Computed values

Crystal & Space group & System & Functional & Result & experiment \\
\hline
LaNbO4 & I41/amd & - & PBEsol, quasi-harmonic to first order, at constant pressure & heat capacity at constant pressure at 300 K by PBEsol 118.8 J/(mol K) & - \\
Y2Cd14Zn3 & R-3m & - & a learned potential, quasi-harmonic to first order, at constant pressure, on a structure that the potential relaxed and DFT didn't & heat capacity at constant pressure at 300 K by a learned potential 483 J/(mol K) & - \\
ordered Ge0.25Si0.75 & R3m, #160 & - & GGA-PBEsol & absolute entropy at 298.15 K 22.26 J/(mol K) & - \\
Cd2CaAs2 & P-3m1, #164 & - & GGA-PBEsol & absolute entropy at 298.15 K 200.25 J/(mol K) & - \\
Ga2PdDy & Cmcm, #63 & - & r2SCAN, quasi-harmonic to first order, at constant pressure, with the electrons' part, if any & C_P (r²SCAN, T = 300 K) 99.2 J/(mol K) & - \\
Ba2SrAl3Ge3H3 & R3 & - & GGA-PBEsol & mean linear expansion coefficient α at 300 K 12.99 ppm/K; thermodynamic Grüneisen parameter γ_th at 300 K 1.184; heat capacity at constant pressure (300 K) 229.6 J/(mol K); absolute entropy at 298.15 K 319.4 J/(mol K) & - \\
YLaO3 & P-6m2, #187 & - & GGA-PBEsol & absolute entropy at 298.15 K 121.60 J/(mol K) & - \\
rock-salt CaS & Fm-3m & - & PET-OMAD-S (machine-learned potential) & mean linear expansion coefficient α at 300 K 12.20 ppm/K; thermodynamic Grüneisen parameter γ_th at 300 K 1.295; heat capacity at constant pressure (300 K) 46.78 J/(mol K); absolute entropy at 298.15 K 56.72 J/(mol K) & linear thermal expansion coefficient 14.7 10⁻⁶/K (273 to 1123 K), heat capacity 47.4 J/(mol K) (300 K), standard entropy 56.5 J/(mol K) (B1, 298 K) \\
Sn3AgZr5 & P6_3/mcm, #193 & - & PBEsol, quasi-harmonic to first order, at constant pressure, with the electrons' part, if any & heat capacity at constant pressure at 300 K by PBEsol 223.2 J/(mol K) & - \\
zinc-blende BeTe & - & external pressure of 6 GPa & LDA & mean linear expansion coefficient α at 300 K 4.579 ppm/K; thermodynamic Grüneisen parameter γ_th at 300 K 0.738; heat capacity at constant pressure (300 K) 39.14 J/(mol K); absolute entropy at 298.15 K 49.28 J/(mol K) & BeTe (zinc blende, F-43m) at ambient pressure: linear thermal expansion coefficient 7.66 10⁻⁶/K (300 K) \\
Cd3GeSe5 & C222_1, #20 & - & PET-MAD, quasi-harmonic to first order, at constant pressure (on a structure that the potential relaxed and DFT didn't) & heat capacity at constant pressure at 300 K by a learned potential 216.0 J/(mol K) & - \\
Ga3Nb & I4/mmm, #139 & - & GGA-PBEsol & absolute entropy at 298.15 K 129.12 J/(mol K) & - \\
NbP & I4_1md, #109 & - & GGA-PBEsol & lowest optical phonon frequency at Γ (imaginary shown as negative) 187.6 cm⁻¹; mean linear expansion coefficient α at 300 K 5.230 ppm/K; thermodynamic Grüneisen parameter γ_th at 300 K 1.390; heat capacity at constant pressure (300 K) 42.76 J/(mol K); absolute entropy at 298.15 K 41.74 J/(mol K) & - \\
CoLi2O3 & C2/m, #12 & - & harmonic phonons (r2SCAN+U, with PBEsol+U's Born charges) & high-to-low edge ratio of the lowest vibrational band gap in r2SCAN with a Hubbard U correction (1 if no gap exists) 1; E_ZPE (r²SCAN+U) 78.3 meV/atom; lattice vibrational entropy at 298 K from r²SCAN+U harmonic phonons 79.2 J/(mol K); harmonic lattice specific heat at T = 298 K at the r²SCAN+U level 106.2 J/(mol K) & - \\
TlCaI3 & Pnma & - & a learned potential, harmonic, at constant volume, on a structure that the potential relaxed and DFT didn't & harmonic vibrational heat capacity at T = 298 K using a machine-learning force field (MLFF) 122.5 J/(mol K) & - \\
HgCaAg2F6 & R-3, #148 & temperature: 300 & PET-OMAD, anharmonic (SCPH), at 300 K (on a structure that the potential relaxed and DFT didn't) & SCPH atomic volume at 300 K using a machine learning interatomic potential 15.61 Å3/atom; lattice vibrational entropy at T = 300 K (SCPH, ML force field) 372 J/(mol K) & - \\
Rh2Sb & Pnma, #62 & element: Sb & r2SCAN, harmonic, at constant volume & isochoric heat capacity at 298 K from r2SCAN harmonic lattice dynamics 71.4 J/(mol K) & - \\
HfAuAl & P63mc & element: Au & r2SCAN, harmonic & upper bound over lower bound of the lowest forbidden phonon frequency range (DFT-r2SCAN, 1 if there is none) 1.68; r2SCAN-calculated energy of zero-point motion 31.3 meV/atom; r2SCAN vibrational entropy at 298 K 105.3 J/(mol K); mean vibration frequency of gold atoms with the r²SCAN meta-GGA 101 cm⁻¹; mean force constant of Au (r2SCAN) 139 N/m & - \\
La4Rh3 & I-43d & - & PBEsol, quasi-harmonic to first order, at constant pressure, with the electrons' part, if any & heat capacity at constant pressure at 300 K by PBEsol 177.1 J/(mol K) & - \\
AlRhRuTi & P4mm, #99 & - & GGA-PBEsol & lowest optical phonon frequency at Γ (imaginary shown as negative) 155.6 cm⁻¹; mean linear expansion coefficient α at 300 K 7.278 ppm/K; linear thermal expansion coefficient perpendicular to the c axis at 300 K 7.016 ppm/K; linear thermal expansion coefficient parallel to the c axis at 300 K 7.801 ppm/K; thermodynamic Grüneisen parameter γ_th at 300 K 1.780; heat capacity at constant pressure (300 K) 90.76 J/(mol K) & - \\
CdSO4 & I-4, #82 & - & PET-OMAD-S (machine-learned potential) & lowest optical phonon frequency at Γ (imaginary shown as negative) 74.36 cm⁻¹; mean linear expansion coefficient α at 300 K -9.516 ppm/K; thermodynamic Grüneisen parameter γ_th at 300 K -0.279; heat capacity at constant pressure (300 K) 101.58 J/(mol K); absolute entropy at 298.15 K 143.46 J/(mol K) & CdSO4 (Pmn21): heat capacity 99.6 J/(mol K) (298.15 K, calorimetry); CdSO4 (orthorhombic, Pmn21): standard entropy 123 J/(mol K) (298 K) \\
IrSr2Si5 & Amm2, #38 & - & PET-MAD, harmonic (on a structure that the potential relaxed and DFT didn't) & MLIP ratio of the top to the bottom of the first phonon gap (1 if gapless) 1.07; ZPE (MLIP) 37.6 meV/atom; MLIP vibrational entropy S_vib at 298 K 237.6 J/(mol K); harmonic vibrational heat capacity at T = 298 K using a machine-learning force field (MLFF) 181.6 J/(mol K) & - \\
Ni2CaP2 & I4/mmm, #139 & - & PET-OMAD-S (machine-learned potential) & lowest optical phonon frequency at Γ (imaginary shown as negative) 127.0 cm⁻¹; mean linear expansion coefficient α at 300 K 13.08 ppm/K; thermodynamic Grüneisen parameter γ_th at 300 K 1.814; heat capacity at constant pressure (300 K) 113.90 J/(mol K); absolute entropy at 298.15 K 130.70 J/(mol K) & - \\
ZnSr2O2Cl2 & I4/mmm, #139 & - & r2SCAN, quasi-harmonic to first order, at constant pressure, with the electrons' part, if any & C_P (r²SCAN, T = 300 K) 163.1 J/(mol K) & - \\
K2NiF4-type Rb2MgF4 & I4/mmm & - & PBEsol, harmonic & PBEsol first phonon gap edge ratio (upper/lower, 1 if gapless) 1.06; PBEsol zero-point energy 39.3 meV/atom; harmonic lattice entropy at 298 K from PBEsol phonons 210.0 J/(mol K) & - \\
SnBeTh & I4_1md, #109 & element: Sn & PBEsol, harmonic & PBEsol first phonon gap edge ratio (upper/lower, 1 if gapless) 1.1; PBEsol zero-point energy 38.9 meV/atom; harmonic lattice entropy at 298 K from PBEsol phonons 96.6 J/(mol K); harmonic lattice specific heat at 298 K computed with the PBEsol functional 66.9 J/(mol K); normalized first moment of the Sn partial phonon DOS (PBEsol) 139 cm⁻¹; DFT-PBEsol per-axis ⟨u²⟩^(1/2) of Sn at T = 298 K 0.070 Å & - \\
rock-salt YAs & - & - & PBEsol, quasi-harmonic to first order, at constant pressure & heat capacity at constant pressure at 300 K by PBEsol 48.2 J/(mol K) & - \\
Pt3Bi2 & R-3m & - & PET-MAD, harmonic (on a structure that the potential relaxed and DFT didn't) & MLIP ratio of the top to the bottom of the first phonon gap (1 if gapless) 1; ZPE (MLIP) 16.5 meV/atom; MLIP vibrational entropy S_vib at 298 K 246.0 J/(mol K); harmonic vibrational heat capacity at T = 298 K using a machine-learning force field (MLFF) 122.5 J/(mol K) & - \\
BGaAs2 & P-4m2, #115 & - & GGA-PBEsol & absolute entropy at 298.15 K 99.36 J/(mol K) & - \\
TaN & I4_1md, #109 & - & GGA-PBEsol & absolute entropy at 298.15 K 34.36 J/(mol K) & TaN (phase not stated): standard entropy 41.8 J/(mol K) (single crystal, 298 K) \\
bcc Nb & - & - & GGA-PBEsol & mean linear expansion coefficient α at 300 K 7.029 ppm/K; thermodynamic Grüneisen parameter γ_th at 300 K 1.641; heat capacity at constant pressure (300 K) 25.05 J/(mol K); absolute entropy at 298.15 K 35.41 J/(mol K) & linear thermal expansion coefficient 7.07 10⁻⁶/K (bcc), Grüneisen parameter 1.58, heat capacity 24.9 J/(mol K) (bcc, 293 K), standard entropy 36.4 J/(mol K) (298.15 K, evaluated compilation) \\
half-Heusler SnAuLu & - & - & GGA-PBEsol & lowest optical phonon frequency at Γ (imaginary shown as negative) 132.1 cm⁻¹; mean linear expansion coefficient α at 300 K 10.34 ppm/K; thermodynamic Grüneisen parameter γ_th at 300 K 1.737; heat capacity at constant pressure (300 K) 74.25 J/(mol K); absolute entropy at 298.15 K 126.54 J/(mol K) & - \\